Al1 La2 N1 Sr1 (No. 123) was studied in r²SCAN+rVV10, where its energy above the hull (EAH) equals 58 meV atom⁻¹, its cohesive energy equals 4.57 eV atom⁻¹, its electronic density of states at the Fermi level N(EF) equals 0.54 per eV per atom, its band-structure Sommerfeld coefficient γ_band equals 6.35 mJ/(mol K²) and its density ρ equals 5.03 g/cc.
Within r2SCAN, Ga1 Ge1 Pd6 (No. 121) is found to have an energy above the hull (EAH) of 15 meV atom⁻¹, a cohesive energy of 4.37 eV atom⁻¹, an electronic density of states at the Fermi level N(EF) of 0.42 per eV per atom, a band-structure Sommerfeld coefficient γ_band of 7.92 mJ/(mol K²) and a density ρ of 10.95 g/cc.
Within r2SCAN, O8 Sn1 W2 (No. 13) is found to have a Cv(50 K) of 30 J/(mol K), a Cv(100 K) of 78 J/(mol K), a Cv(200 K) of 153 J/(mol K), a Cv(298 K) of 196 J/(mol K), a Cv(600 K) of 248 J/(mol K) and a Cv(1000 K) of 264 J/(mol K).
Co4 Ir1 Ti1 (No. 216) (under uniaxial strain of +2.4% in the [001] direction) was studied in PBEsol+DMFT, where its electronic specific heat coefficient equals 87.60 mJ/(mol K²).
Sr2AgSbO6 (P21/c) was studied in r2SCAN, where its Cv(50 K) equals 38 J/(mol K), its Cv(100 K) equals 94 J/(mol K), its Cv(200 K) equals 165 J/(mol K), its Cv(298 K) equals 200 J/(mol K), its Cv(600 K) equals 234 J/(mol K) and its Cv(1000 K) equals 244 J/(mol K).
As measured, Cr5Si3 (I4/mcm) has a heat capacity of 184.5 J/(mol K) (298.15 K). Cr5Si3 (I4/mcm) was studied in r2SCAN, where its Cv(50 K) equals 15.2 J/(mol K), its Cv(100 K) equals 72.0 J/(mol K), its Cv(200 K) equals 144.0 J/(mol K), its Cv(298 K) equals 170.4 J/(mol K), its Cv(600 K) equals 192.0 J/(mol K) and its Cv(1000 K) equals 196.8 J/(mol K).
Ba2 Co1 Fe1 Mn2 P4 (No. 21) (pressure: 3 GPa) was studied in PBEsol+DMFT, where its electronic specific heat coefficient equals 22.29 mJ/(mol K²).
Within r2SCAN, Ge2 Sc5 Sn1 (No. 140) is found to have an energy above the hull (EAH) of 46 meV atom⁻¹, a cohesive energy of 4.71 eV atom⁻¹, an electronic density of states at the Fermi level N(EF) of 0.74 per eV per atom, a band-structure Sommerfeld coefficient γ_band of 13.92 mJ/(mol K²), a density ρ of 4.74 g/cc and a spin-orbit-corrected formation energy per atom of -0.818 eV atom⁻¹.
ScCu2Al3 (P6/mmm) was studied in r2SCAN, where its energy above the hull (EAH) equals 51 meV atom⁻¹, its cohesive energy equals 4.14 eV atom⁻¹, its electronic density of states at the Fermi level N(EF) equals 0.26 per eV per atom, its band-structure Sommerfeld coefficient γ_band equals 3.72 mJ/(mol K²) and its density ρ equals 4.50 g/cc.
Ge5 Pt3 Y2 (No. 72) (element: Y) was studied in r²SCAN, harmonic, where its upper bound over lower bound of the lowest forbidden phonon frequency range (DFT-r2SCAN, 1 if there is none) equals 1.08, its r2SCAN zero-point vibrational energy equals 26.1 meV atom⁻¹, its vib. entropy (298 K, r2SCAN) equals 384 J/(mol K), its yttrium phonon band centre ωav (r2SCAN) equals 111 cm-1 and its mean force constant of Y (r2SCAN) equals 70 N/m.
Within r²SCAN+rVV10, Cu2 Li2 Te4 U1 (No. 12) is found to have an energy above the hull (EAH) of 48 meV atom⁻¹, a cohesive energy of 3.77 eV atom⁻¹, an electronic density of states at the Fermi level N(EF) of 0.26 per eV per atom, a band-structure Sommerfeld coefficient γ_band of 5.58 mJ/(mol K²), a density ρ of 6.48 g/cc and a spin-orbit-corrected formation energy per atom of -0.709 eV atom⁻¹.
Within r2SCAN, Al5 La2 Rh3 (No. 72) is found to have an energy above the hull (EAH) of 59 meV atom⁻¹, a cohesive energy of 5.06 eV atom⁻¹, an electronic density of states at the Fermi level N(EF) of 0.54 per eV per atom, a band-structure Sommerfeld coefficient γ_band of 12.8 mJ/(mol K²) and a density ρ of 6.26 g/cc.
Within r2SCAN, Pd2 Ru1 Se2 (No. 72) is found to have an energy above the hull (EAH) of 57 meV atom⁻¹, a cohesive energy of 4.18 eV atom⁻¹, an electronic density of states at the Fermi level N(EF) of 0.35 per eV per atom, a band-structure Sommerfeld coefficient γ_band of 4.10 mJ/(mol K²) and a density ρ of 9.22 g/cc.
In2Sb (P-3m1) was studied in r²SCAN+rVV10, where its energy above the hull (EAH) equals 65 meV atom⁻¹, its cohesive energy equals 2.77 eV atom⁻¹, its electronic density of states at the Fermi level N(EF) equals 0.38 per eV per atom, its band-structure Sommerfeld coefficient γ_band equals 2.70 mJ/(mol K²), its density ρ equals 6.83 g/cc and its spin-orbit-corrected formation energy per atom equals -0.072 eV atom⁻¹.
As2 F2 O1 Sr2 Ti2 (No. 139) was studied in r2SCAN, where its phonon entropy Sph(50 K) equals 19.8 J/(mol K), its phonon entropy Sph(100 K) equals 76.5 J/(mol K), its phonon entropy Sph(200 K) equals 182.7 J/(mol K), its phonon entropy Sph(298 K) equals 259.2 J/(mol K), its phonon entropy Sph(600 K) equals 407.7 J/(mol K) and its phonon entropy Sph(1000 K) equals 520.2 J/(mol K).
Th3P4-type La3Te4 was studied in r²SCAN, quasi-harmonic to first order, at constant pressure, with the electrons' part, if any, where its r2SCAN isobaric heat capacity at 300 K equals 181.3 J/(mol K).
Within r2SCAN, TaMoGa (I4mm) is found to have an energy above the hull (EAH) of 76 meV atom⁻¹, a cohesive energy of 5.69 eV atom⁻¹, an electronic density of states at the Fermi level N(EF) of 0.32 per eV per atom, a band-structure Sommerfeld coefficient γ_band of 2.22 mJ/(mol K²), a density ρ of 11.87 g/cc and a spin-orbit-corrected formation energy per atom of -0.214 eV atom⁻¹.
Within r2SCAN, V6GeSi (Pm-3) is found to have an energy above the hull (EAH) of 0.0 meV atom⁻¹, a cohesive energy of 5.02 eV atom⁻¹, an electronic density of states at the Fermi level N(EF) of 1.13 per eV per atom, a band-structure Sommerfeld coefficient γ_band of 21.36 mJ/(mol K²) and a density ρ of 6.48 g/cc.
In the lab, Ca2 In1 N1 (Cmcm) shows a Sommerfeld coefficient of 4.24 mJ/(mol K²) (below 1.2 K, from the heat capacity, on a polycrystal). In the lab, Ca2 In1 N1 (orthorhombic) shows a density of 3.915 g/cm³ (single crystal, 160 K, X-ray density from lattice parameters). Ca2 In1 N1 (No. 63) was studied in r2SCAN, where its energy above the hull (EAH) equals 0.0 meV atom⁻¹, its cohesive energy equals 3.68 eV atom⁻¹, its electronic density of states at the Fermi level N(EF) equals 0.28 per eV per atom, its band-structure Sommerfeld coefficient γ_band equals 2.64 mJ/(mol K²) and its density ρ equals 3.95 g/cc.
Al3 Pd1 Ta2 (No. 194) was studied in r2SCAN, where its energy above the hull (EAH) equals 0.0 meV atom⁻¹, its cohesive energy equals 5.71 eV atom⁻¹, its electronic density of states at the Fermi level N(EF) equals 0.29 per eV per atom, its band-structure Sommerfeld coefficient γ_band equals 4.14 mJ/(mol K²), its density ρ equals 9.88 g/cc and its spin-orbit-corrected formation energy per atom equals -0.576 eV atom⁻¹.
a (001)-oriented Al8 Ti1 surface (No. 139) (slab thickness = 3.9 Å) was studied in PBEsol+DMFT, where its electronic specific heat coefficient equals 17.262 mJ/(mol K²).
Within r²SCAN+rVV10, 51.8In2O3–30Ga2O3–18.2ZnO glass (mol%) (remark: a learned potential made the glass) is found to have a vibrational entropy at 300 K of 2.61 k_B per atom and a zero point energy EZP of 63.4 meV atom⁻¹.
Ir3 O12 Sr5 (No. 189) was studied in r2SCAN, where its Cv(50 K) equals 70 J/(mol K), its Cv(100 K) equals 174 J/(mol K), its Cv(200 K) equals 324 J/(mol K), its Cv(298 K) equals 400 J/(mol K), its Cv(600 K) equals 470 J/(mol K) and its Cv(1000 K) equals 488 J/(mol K).
Within PBEsol+DMFT, ZrTiZn4 (F-43m) (+1.5% biaxial strain in the (001) plane) is found to have an electronic specific heat coefficient of 38.652 mJ/(mol K²).
Within r2SCAN, Co1 Mo1 Ti1 V1 (No. 216) is found to have an energy above the hull (EAH) of 102 meV atom⁻¹, a cohesive energy of 5.10 eV atom⁻¹, an electronic density of states at the Fermi level N(EF) of 0.39 per eV per atom, a band-structure Sommerfeld coefficient γ_band of 3.64 mJ/(mol K²) and a density ρ of 7.75 g/cc.
Within r²SCAN+rVV10, Na3 Pu1 Te6 Ti2 (No. 12) is found to have an energy above the hull (EAH) of 18 meV atom⁻¹, a cohesive energy of 3.75 eV atom⁻¹, an electronic density of states at the Fermi level N(EF) of 0.05 per eV per atom, a band-structure Sommerfeld coefficient γ_band of 1.6 mJ/(mol K²), a density ρ of 5.69 g/cc and a spin-orbit-corrected formation energy per atom of -1.075 eV atom⁻¹.
Cu2 S2 Se2 Si1 Zn1 (No. 42) was studied in r2SCAN, where its phonon entropy Sph(50 K) equals 29.6 J/(mol K), its phonon entropy Sph(100 K) equals 86.4 J/(mol K), its phonon entropy Sph(200 K) equals 182.4 J/(mol K), its phonon entropy Sph(298 K) equals 251.2 J/(mol K), its phonon entropy Sph(600 K) equals 383.2 J/(mol K) and its phonon entropy Sph(1000 K) equals 483.2 J/(mol K).
Within r2SCAN, Cd1 F8 Li2 Zr1 (No. 82) is found to have a phonon entropy Sph(50 K) of 18 J/(mol K), a phonon entropy Sph(100 K) of 65 J/(mol K), a phonon entropy Sph(200 K) of 173 J/(mol K), a phonon entropy Sph(298 K) of 263 J/(mol K), a phonon entropy Sph(600 K) of 452 J/(mol K) and a phonon entropy Sph(1000 K) of 600 J/(mol K).
Within PBEsol, Nb1 Ni1 (No. 123) is found to have a lowest ω_opt(Γ) (< 0 if imaginary) of 186.4 cm-1, a directionally averaged linear coefficient of thermal expansion (CTE) at 300 K of 9.129 ppm/K, an overall Grueneisen parameter (T = 300 K) of 1.984, a constant-pressure heat capacity at 300 K of 48.96 J/(mol K) and an entropy at 298.15 K of 64.64 J/(mol K).
Al6 La1 Ni6 (No. 71) was studied in r2SCAN, where its energy above the hull (EAH) equals 121 meV atom⁻¹, its cohesive energy equals 4.63 eV atom⁻¹, its electronic density of states at the Fermi level N(EF) equals 0.56 per eV per atom, its band-structure Sommerfeld coefficient γ_band equals 17.3 mJ/(mol K²) and its density ρ equals 6.03 g/cc.
B2 Rh5 Zn1 (No. 71) was studied in r2SCAN, where its energy above the hull (EAH) equals 28 meV atom⁻¹, its cohesive energy equals 5.46 eV atom⁻¹, its electronic density of states at the Fermi level N(EF) equals 0.68 per eV per atom, its band-structure Sommerfeld coefficient γ_band equals 12.80 mJ/(mol K²) and its density ρ equals 10.29 g/cc.
Au2 Ba1 Mg9 (No. 141) was studied in r2SCAN, where its energy above the hull (EAH) equals 0.0 meV atom⁻¹, its cohesive energy equals 2.35 eV atom⁻¹, its electronic density of states at the Fermi level N(EF) equals 0.48 per eV per atom, its band-structure Sommerfeld coefficient γ_band equals 13.6 mJ/(mol K²), its density ρ equals 4.46 g/cc and its spin-orbit-corrected formation energy per atom equals -0.332 eV atom⁻¹.